Calculated properties

* BaCaGa4O8 [Imm2], La on Ba's site: r2SCAN with HSE06 band edges (remark: further charges may be stable) unpaired electrons (charge +1) 0.00, unpaired electrons (charge 0) 1
* Al4IrYSi2 [No. 123]: DFT-r2SCAN mean Bader basin volume (Y) 16.6 Å³, mean Bader basin volume (Ir) 40.3 Å³, mean Bader basin volume (Al) 7.0 Å³, mean Bader basin volume (Si) 28.2 Å³
* Zn3CuZr3 [No. 44]: DFT-r2SCAN mean Bader basin volume (Zr) 16.9 Å³, mean Bader basin volume (Cu) 17.1 Å³, mean Bader basin volume (Zn) 18.8 Å³
* MgSiAsP [No. 24], interstitial O atom: r2SCAN, against HSE06's band edges defect's acceptor level, above the valence-band top 1.42 eV, defect's deepest level, from the nearer band edge 0.47 eV
* cooperite (PtS): an optimally tuned hybrid (PBE-based) tuned share of exact exchange at short range 21.5 %, spread of the Wannier function that it's tuned on 1.48 Å²
* ZrDy3Cs3S8 [No. 166]: DFT-HSE06 (remark: 4f levels left out) computed least direct gap 2.64 eV
* In2NiCa2 [No. 12]: DFT-r2SCAN electrons per atom (filled shells, Ni 3d) 9.0, band centre from the Fermi level (filled shells, Ni 3d) -1.48 eV, electrons per atom (filled shells, In 5s) 1.5, band centre from the Fermi level (filled shells, In 5s) -5.46 eV, electrons per atom (filled shells, In 5p) 2.8, band centre from the Fermi level (filled shells, In 5p) -1.91 eV
* CdCl2-type NiCl2: MS2 volume 21.4 Å³ per atom [experiment: volume 20.31 Å³/atom (diffraction)]